intermetallic CoCu5 (Cmmm, orthorhombic) was studied in PET-OMat-S (machine-learned potential) (remark: without LO-TO splitting), where its highest zone-center phonon frequency equals 255 cm-1.
Within r2SCAN, MnP-type ZrTe (Pnma) is found to have a volume of 24.8 Å³/atom. As measured, it has a volume of 24.20 Å³/atom (293 K, diffraction).
Within r2SCAN, LaCuC (C2/m) is found to have a resistivity times mean free path along worst axis of 25.9 ×10⁻¹⁶ Ω m².
An isolated sheet of YBr3 (yttrium bromide) (R-3, rhombohedral) (2-layer stack) was studied in HSE06+D3(BJ), where its surface electron affinity equals 3.08 eV.
SrS3 (Aea2) was studied in r2SCAN+rVV10, where its electrons per atom (filled shells, S 3p) equals 4.6 and its band centre from the valence band top (filled shells, S 3p) equals -3.82 eV.
RbLiHfS3 (rubidium lithium hafnium sulfide) (Cmcm, orthorhombic) (at T = 600 K) was studied in r2SCAN, where its lattice thermal conductivity within one 100 nm grain (a) equals 1.6 W/(m K), its lattice thermal conductivity within one 100 nm grain (b) equals 0.41 W/(m K) and its lattice thermal conductivity within one 100 nm grain (c) equals 1.4 W/(m K).
Sc2Ba3O5Te (P4/mmm, tetragonal) was studied in r2SCAN, where its energy above hull equals 0.0 meV/atom, its cohesive energy equals 6.00 eV/atom, its density equals 5.62 g/cm³ and its formation energy with spin-orbit coupling equals -3.210 eV/atom.
C2H9N4O4Sb (Cc, monoclinic) was studied in HSE06+D3, where its volume equals 9.6 Å³/atom.
intermetallic HfTa5Nb4 (P4/mmm, tetragonal) was studied in r2SCAN, where its mean Bader charge (Hf) equals 0.83 e, its mean Bader charge (Ta) equals -0.23 e and its mean Bader charge (Nb) equals 0.08 e.
Within r2SCAN, the (110) surface of Ta4VGe3 (tantalum vanadium germanide) (I4/mcm, tetragonal) is found to have a work function of 4.61 eV.
Within r2SCAN, Ir2Si on GaSb(110) is found to have an interface energy of 0.84 J/m².
Within EV93, PtK2SeS (C2/c, monoclinic) (remark: doubtful) is found to have a hole mass (harmonic mean over directions) of 1.643 m_e.
Within r2SCAN, CaMg30NbO32 (P4/mmm) is found to have an electron mass (in the ab plane) of 0.37 m_e and an electron mass (along c) of 0.38 m_e.
Within r2SCAN, PbTaSe2 (lead tantalum selenide) (P-6m2, hexagonal) is found to have a field gradient Vzz (Pb) of 42.6 ×10²¹ V/m², a field gradient's asymmetry (Pb) of 0.00, a field gradient Vzz (Ta) of -12.1 ×10²¹ V/m², a field gradient's asymmetry (Ta) of 0.00, a quadrupole coupling size (Ta) of 927 MHz and a highest NQR line (Ta) of 199 MHz.
LaSF (P4/nmm) was studied in r2SCAN, where its formation energy equals -3.46 eV/atom.
Within r2SCAN, La2NSe (R-3m, rhombohedral) is found to have a field gradient Vzz (La) of 0.63 ×10²¹ V/m², a field gradient's asymmetry (La) of 0.00, a quadrupole coupling size (La) of 3.14 MHz, a highest NQR line (La) of 0.673 MHz, a field gradient Vzz (N) of 0.29 ×10²¹ V/m² and a field gradient's asymmetry (N) of 0.00.
Within r2SCAN, La11Ir4In9 (Cmmm) is found to have a nearest neighbours (La–Ir) of 2.84 Å, a nearest neighbours (Ir–In) of 3.01 Å and a nearest neighbours (La–In) of 3.35 Å.
Within r2SCAN, recoil-free γ-ray resonance absorption by ruthenium-99 in perovskite RuPrO3 is found to have an isomer shift against Ru metal (Ru) of -0.62 mm/s, a quadrupole coupling (Ru) of -0.96 mm/s, a field gradient Vzz (Ru) of -12.4 ×10²¹ V/m² and a field gradient's asymmetry (Ru) of 0.59.
La4ZnSe2S (P2/m) was studied in r2SCAN+rVV10, where its interband ε2 (3 eV) equals 3.4 and its interband ε2 (5 eV) equals 6.0.
NaCuZr2F11 (P-1) was studied in r2SCAN and HSE06, where its strongest infrared line equals 510 cm-1, its strongest infrared line's intensity equals 798 km/mol, its total infrared intensity equals 5082 km/mol and its highest polar longitudinal frequency equals 684 cm-1.
Within r2SCAN, Ca3ZnO4 (calcium zinc oxide) (Cmmm, orthorhombic) is found to have an electron mass (along c) of 0.37 m_e, an electron mass (along a) of 0.38 m_e and an electron mass (along b) of 0.39 m_e.
Within r2SCAN, TaTiCN (C2/m, monoclinic) is found to have a volume of 10.4 Å³/atom.
Within r2SCAN+U, BiCrO3 (bismuth chromium oxide) (R3c, rhombohedral) is found to have an electrons per atom (filled shells, O 2p) of 5.0 and a band centre from the valence band top (filled shells, O 2p) of -3.38 eV.
Within r2SCAN, intermetallic Y2ZnIn (Fm-3m, cubic) is found to have a plasma frequency of 3.35 eV, a rms Fermi velocity of 3.93 ×10⁵ m/s and a resistivity times mean free path of 18.7 ×10⁻¹⁶ Ω m².
Within HSE06, Fe2Si2O7 (P21/c) is found to have a sizes of the largest moments within atomic spheres (Fe) of 3.85 μB and a sizes of the largest moments within atomic spheres (O) of 0.17 μB.
Within r2SCAN+U, TlMo3O8 (thallium molybdenum oxide) (C2/m, monoclinic) is found to have an electron mass (along a) of 2.0 m_e, an electron mass (along b) of 2.2 m_e and an electron mass (normal to the ab plane) of 13 m_e.
The (110) surface of YVO4 (I41/amd) (ending in 2 O over YV, from the bulk band edges) was studied in r2SCAN, where its surface ionization energy equals 8.14 eV.
Within r2SCAN+rVV10, C18H24MgN2O10 (P-1, triclinic) is found to have a quadrupole coupling size (Mg) of 2.11 MHz and a highest NQR line (Mg) of 0.579 MHz.
Ta2Ni4Al3Ge3 (I4/mmm) was studied in AM05, where its calculated band gap equals 0.00 eV.
Within r2SCAN+rVV10, the Pnma TiSi(001)/Cmcm Zr3AlN(010) interface is found to have a work of separation of 3.13 J/m², a shortest distance across of 2.57 Å and a contact potential of 0.05 eV.
ScCr4Al8 (I4/mmm) was studied in r2SCAN, where its log moment slope with log volume equals 1.11 and its hydrostatic bulk modulus equals 97.2 GPa.
Within LAK, the point defect Ru_Al[0] (8-fold site) in intermetallic Ru3PtAl4 (R-3m, rhombohedral) (calculated in a cell of 32 atoms) is found to have a density of states within about 0.4 eV of the Fermi level of 0.416 states/eV per atom.